LaAgAuSi2 (I-4m2) by r2SCAN meta-GGA (remark: metallic, and in good metals electrons carry most of the heat) => Pugh ratio (K/G) 1.83, longitudinal acoustic velocity 4.71 km s⁻¹, shear wave velocity 2.65 km s⁻¹, Debye sound velocity vD 2.95 km s⁻¹, θ_Debye 325 K, minimum lattice thermal conductivity κ_min 0.77 W m⁻¹ K⁻¹
tetragonal SmRh2Ge2 (I4/mmm, No. 139) by r2SCAN meta-GGA => elastic stiffness constant C11 225 GPa, elastic stiffness constant C12 110 GPa, elastic stiffness constant C13 97.7 GPa, elastic stiffness constant C33 210 GPa, elastic stiffness constant C44 77.6 GPa, elastic stiffness constant C66 101 GPa
rock-salt TlBr (Fm-3m) by r²SCAN+rVV10 and r²SCAN => wavenumber of the most intense infrared band 64 1/cm, integrated molar absorption coefficient of the strongest IR band 186 km/mol, IR intensity summed over all modes 186 km/mol, wavenumber of the highest-lying longitudinal polar phonon 115 1/cm; vs measured: TlBr (Pm-3m): zone-centre LO phonon = 101 cm⁻¹ (infrared reflectivity oscillator fit)
half-Heusler YPdSb, at 300 K by r2SCAN meta-GGA => 50% thermal conductivity accumulation frequency 67 1/cm, 90% thermal conductivity accumulation frequency 125 1/cm
tetragonal Mg4InSn (P4/mmm, No. 123) by r2SCAN meta-GGA => mean net atomic charge of Mg from Bader analysis 1.45 e, mean net atomic charge of In from Bader analysis -2.90 e, mean net atomic charge of Sn from Bader analysis -2.92 e
tetragonal Mg2Cd3Se5 (I-4m2, No. 119) by G₀W₀@r²SCAN (with r²SCAN's spin-orbit coupling added) => computed G0W0+SOC direct band gap 2.58 eV, computed energy of the minimum direct gap above Eg in G₀W₀ with SO coupling 0.00 eV
monoclinic Cd2(AsO4)F (C2/c, No. 15) by r²SCAN shifted to the HSE06 gap => refractive index for 589 nm light polarised at an angle of 9° to the a-axis 1.77, refractive index nb at 589 nm 1.78, index of refraction at 589 nm almost perpendicular to the ab-plane 1.79
W2MoNi (Fm-3m) by GGA-PBEsol => V/N 14.4 Å³/atom
Mg3Sn4 (R-3m) by r2SCAN meta-GGA => unscreened free-carrier plasma energy ħω_p 9.15 eV, minimum Drude plasma frequency over polarization directions 8.97 eV, lowest plasmon energy 13.23 eV, plasmonic quality factor −ε1/ε2 at 633 nm 4.3, solar absorptance at zero transmittance 14 %, visible light transmission (VLT) through a 10 nm film 41 %
rhombohedral Ru5Co (10-10) (R32, No. 155), 4.0 Å film by r2SCAN meta-GGA => average distance from each atom to its closest neighbor 2.460 Å, extent of the slab's atomic coordinates along the surface normal 2.570 Å, minimum atomic pair distance r_min 2.403 Å
C26H26N2S4 (P1) by r²SCAN + SOC => energy separation of the spin-split valence bands 0.00 meV, spin-orbit-induced spin splitting in the conduction band 0.00 meV
ceria (CeO2) (Fm-3m, No. 225), O interstitial, in the growth that favours it most by r²SCAN with HSE06 band edges (remark: further charges may be stable) => formation energy for EF in the middle of the band gap 2.87 eV
orthorhombic Y2AgSi (Amm2, No. 38) by r2SCAN meta-GGA => real permittivity ε′ at 633 nm -0.35, imaginary relative permittivity (2nk) at 633 nm 18
rhombohedral Sc4OsCu2Ga (R-3m, No. 166) by r2SCAN meta-GGA => DOS(EF) (with SOC) 0.57 per eV per atom
cubic double perovskite Sr2CaWO6 by r2SCAN meta-GGA => formation energy relative to the convex hull 68 meV atom⁻¹, cohesive energy per atom 6.06 eV atom⁻¹, calculated density 5.83 g cm⁻³, formation energy with SOC -2.986 eV atom⁻¹
rhombohedral SrPd4O8 (R-3m, No. 166), +3% biaxial strain in the (0001) plane by BEEF-vdW => V/N 16.1 Å³/atom
monoclinic C12H10N2O5Pb (Cc, No. 9) by r²SCAN+rVV10 => shear modulus μ 7.3 GPa, Young's modulus (Y) 19.6 GPa, Poisson's coefficient ν 0.34, calculated density 2.45 g cm⁻³, bulk modulus of elasticity 19.7 GPa, elastic anisotropy index Aᵁ 2.7
monoclinic NaNiO2 (P21/c, No. 14), +1.5% shear strain between [100] and [010] by HSE12s => computed Eg 2.48 eV
CaAl2Si2-type BaCd2As2 (P-3m1, No. 164), at 2 GPa by GGA-PBEsol => lowest zone-center optical phonon frequency (negative if imaginary) 58.24 1/cm, isotropic average of the lattice thermal conductivity tensor at 300 K 4.376 W m⁻¹ K⁻¹, κph(300 K) perpendicular to the c axis 4.899 W m⁻¹ K⁻¹, directionally averaged lattice thermal conductivity at 300 K without isotope scattering 4.422 W m⁻¹ K⁻¹; vs measured: BaCd2As2 (P-3m1) at ambient pressure: thermal conductivity = 2.83 W/(m K) (polycrystal, 295 K, laser flash)
trigonal TaNbW4 (P-3m1, No. 164) by r2SCAN meta-GGA => elastic stiffness constant C11 419 GPa, elastic stiffness constant C12 194 GPa, elastic stiffness constant C13 213 GPa, elastic stiffness constant C33 390 GPa, elastic stiffness constant C44 122 GPa, elastic stiffness constant C14 17.8 GPa
LiTl (111) on top of cubic ZrO2 (111) by r²SCAN+rVV10 with HSE06 band edges (remark: this method failed a lab check: a barrier's change between two metals on one substrate) => n-type Schottky barrier 0.43 eV, p-type Schottky barrier 4.56 eV
orthorhombic Ge3Si7 (Imm2, No. 44), -0.5% uniaxial strain along [010] by r²SCAN+rVV10 => computed minimum direct energy gap 0.566 eV
monoclinic NiAl (C2/m, No. 12) by PBEsol+DMFT => highest long-lived on-site d-electron moment in the paramagnetic (PM) phase 0.052 μB, maximum equal-time d-shell moment 0.946 μB, quasiparticle mass enhancement 1/Z 1.182
cubic Eu2ScSbO6 (Fm-3m, No. 225) by r2SCAN meta-GGA => V/N 13.1 Å³/atom